* chromium(III) sulfate [R-3]: PBE+U spin contribution to the Cr magnetic moment 2.46 Bohr magnetons
* MgCr2O4 [Cmcm]: MS2 spin contribution to the Cr magnetic moment 2.29 Bohr magnetons; vs expt.: MgCr2O4 (I41/amd): ordered moment 1.63 μB (for Cr, neutron powder diffraction)
* Cr5Ge3 [I4/mcm]: rVV10 spin contribution to the Cr magnetic moment 1.12 Bohr magnetons
* spinel cadmium chromium sulfide [Fd-3m]: vdW-DF3-opt2 spin contribution to the Cr magnetic moment 2.70 Bohr magnetons; vs expt.: ordered moment 3 μB (normal cubic spinel, single crystal, for Cr, 2 K, SQUID magnetometry)
* hcp chromium monohydride: r2SCAN0 spin contribution to the Cr magnetic moment 3.24 Bohr magnetons